Calculated properties

PBEsol gives alpha-Ga2O3 in R-3c (remark: without LO-TO splitting) a highest phonon wavenumber at q = 0 (without LO–TO splitting) of 669 1/cm. As measured, Ga2O3 (corundum, R-3c) has a highest zone-centre phonon of 686.7 cm⁻¹ (film, Raman scattering). r2SCAN+U with spin-orbit coupling gives CrSbO3 in Pnma a spin canting angle of 3.60 deg and a weak ferromagnetic moment per magnetic atom of 0.181 μ_B. SevenNet-l3i5+D3(BJ) (machine-learned potential) predicts that elpasolite Rb2NaScF6 has a formation energy from the elements of -3.44 eV per atom. r2SCAN predicts that L12 MnPd3 in Pm-3m has a net magnetization of 1.25 μB per atom. PBE0@PBE predicts that high-temperature clinoenstatite (MgSiO3) in C2/c has a theoretical lowest direct bandgap of 7.280 eV. In experiments on MgSiO3 (enstatite, Pbca), the band gap is 8.8 eV (300 K, normal-incidence specular reflectance). r2SCAN predicts that Ni2Sb3Te in R-3 has a crystallographic density Dx of 8.12 g cm⁻³, a signed distance to the hull of all other phases (positive above) of 71 meV atom⁻¹, a cohesive energy (E_coh) of 3.34 eV per atom and a total density of states (TDOS) at EF of 0.43 per eV per atom. PW91 predicts that tetragonal TaAl3 in I4/mmm (in the VAl3 lattice) has a DOS within ~0.2 eV of EF of 0.131 states/eV per atom. HSE06 gives tetragonal LuTaO4 in I41/amd a theoretical band gap Eg of 5.91 eV. HSE06 gives orthorhombic Sr2CdSb2 in Cmc21 a theoretical smallest valence-to-conduction band separation at the same k-point of 1.27 eV and a crystallographic density Dx of 5.17 g cm⁻³. r2SCAN predicts that orthorhombic LaAuO3 in Ama2 has a crystallographic density Dx of 8.42 g cm⁻³, a signed distance to the hull of all other phases (positive above) of -76 meV atom⁻¹ and a cohesive energy (E_coh) of 5.26 eV per atom. HSE06 gives trigonal TlPt2S3 in P-3m1 a volume of 22.9 Å3/atom. r2SCAN gives trigonal AcMgAgP2 in P3m1 a net magnetization of 0.00 μB per atom.